| formula | space group | case | functional | result | experiment |
|---|---|---|---|---|---|
| K2PtTe2 | Immm | - | HSE06 | theoretical smallest direct band-gap energy E_g,dir 2.19 eV; density 5.33 g/cm^3; decomposition energy (negative if stable) -53 meV atom⁻¹ | - |
| BeO | Pbca | - | HSE06 | theoretical smallest direct band-gap energy E_g,dir 9.19 eV | BeO (P63mc): band gap = 10.6 eV |
| CsHf(OH)5 | P-1 | - | HSE06 | theoretical smallest direct band-gap energy E_g,dir 5.85 eV; theoretical E_g^SOC 5.84 eV | - |
| Li2PtH6 | Fm-3m | - | r²SCAN | theoretical smallest direct band-gap energy E_g,dir 4.92 eV | - |
| CaCdS2 | P4/mmm | - | HSE06 | theoretical smallest direct band-gap energy E_g,dir 1.77 eV | - |
| SrNbO2N | Ima2 | treated as non-magnetic | r2SCANh | theoretical smallest direct band-gap energy E_g,dir 2.63 eV; density 5.63 g/cm^3 | SrNbO2N (perovskite, I4/mcm): band gap = 1.8 eV (powder, UV-vis diffuse reflectance spectroscopy) |
| AgTaCl7 | P21/m | - | r2SCAN+rVV10 | theoretical smallest direct band-gap energy E_g,dir 0.92 eV | - |
| α-Li3N | - | - | HSE06 | theoretical smallest direct band-gap energy E_g,dir 2.22 eV | - |
| Fe5Sc3O12 | P1 | - | PBE | theoretical smallest direct band-gap energy E_g,dir 0.87 eV | - |
| 2H-LiNbSe2 | - | - | HSE06 | theoretical smallest direct band-gap energy E_g,dir 1.66 eV | - |
| RbBeBr3 | R3m | - | HSE06 | theoretical smallest direct band-gap energy E_g,dir 5.60 eV | - |
| LiYZnN2 | P3m1 | - | r²SCAN | theoretical smallest direct band-gap energy E_g,dir 2.22 eV | - |
| NaBeF3 | Cc | - | HSE06 | theoretical smallest direct band-gap energy E_g,dir 8.94 eV | - |
| Li2SiN2 | P-3m1 | - | HSE06 | theoretical smallest direct band-gap energy E_g,dir 4.31 eV; density 3.00 g/cm^3 | - |
| FeTiF8 | P-1 | - | r2SCAN+U+rVV10 | theoretical smallest direct band-gap energy E_g,dir 1.90 eV | - |
| LiTiOF3 | P1 | - | r²SCAN | theoretical smallest direct band-gap energy E_g,dir 3.92 eV | - |
| KCd4P3 | Cmcm | - | r²SCAN | theoretical smallest direct band-gap energy E_g,dir 0.99 eV | - |
| BaPbBr4 | C2/c | - | HSE06 | theoretical smallest direct band-gap energy E_g,dir 4.25 eV | - |
| Ti2O3(SO4) | C2/m | - | HSE06 | theoretical smallest direct band-gap energy E_g,dir 4.95 eV; density 2.91 g/cm^3; decomposition energy (negative if stable) 85 meV atom⁻¹ | - |
| β-SbO2 | C2/c | - | HSE06 | theoretical smallest direct band-gap energy E_g,dir 3.58 eV; theoretical E_g^SOC 3.49 eV; density 6.60 g/cm^3; decomposition energy (negative if stable) -68 meV atom⁻¹ | SbO2 (phase not stated): optical gap = 2.95 eV (UV spectroscopy), density = 6.59 g/cm³; SbO2 (Pna21): band gap = 3.26 eV (powder, UV-vis absorption at room temperature) |
| NaAsSe2 | Cc | - | HSE06 | theoretical smallest direct band-gap energy E_g,dir 1.82 eV | NaAsSe2 (gamma, monoclinic Pc): band gap = 1.87 eV (powder, 300 K, diffuse reflectance) |
| Rh2O3(II)-type Al2O3 | - | - | HSE06 | theoretical smallest direct band-gap energy E_g,dir 7.50 eV | Al2O3 (α, R-3c): band gap = 8.8 eV (direct) |
| Rb2ZrF6 | P-3m1 | - | HSE06 | theoretical smallest direct band-gap energy E_g,dir 9.12 eV | - |
| SbO(AsO4) | P212121 | - | HSE06 | theoretical smallest direct band-gap energy E_g,dir 4.11 eV | - |